First-principles data

At the the learned potential PET-MAD, at its own relaxed structure and not DFT's level, Y₃RuSb₄ (I4̄2d) shows a MLIP-relaxed volume of 27.09 Å³/atom, an E_f (MLIP energies, MLIP-relaxed geometries) of -0.826 eV per atom and a ΔE_MLIP vs. competing phases (all phases MLIP-relaxed) of 279 meV/atom. In experiments on NO2 (P21/c), the volume is 13.54 Å³/atom (228 K, diffraction). According to the learned potential PET-MAD, at its own relaxed structure and not DFT's, NO2 (Pbca) has a MLIP-relaxed volume of 14.39 Å³/atom, an E_f (MLIP energies, MLIP-relaxed geometries) of -0.170 eV per atom and a ΔE_MLIP vs. competing phases (all phases MLIP-relaxed) of 7 meV/atom. At the the learned potential PET-MAD, at its own relaxed structure and not DFT's level, SrRh2Se4 (Fd-3m) shows a MLIP-relaxed volume of 24.75 Å³/atom, an E_f (MLIP energies, MLIP-relaxed geometries) of -0.837 eV per atom and a ΔE_MLIP vs. competing phases (all phases MLIP-relaxed) of 213 meV/atom. According to the learned potential PET-MAD, at its own relaxed structure and not DFT's, LaZrN₂ (P4mm) has a MLIP-relaxed volume of 15.68 Å³/atom, an E_f (MLIP energies, MLIP-relaxed geometries) of -1.554 eV per atom and a ΔE_MLIP vs. competing phases (all phases MLIP-relaxed) of 235 meV/atom.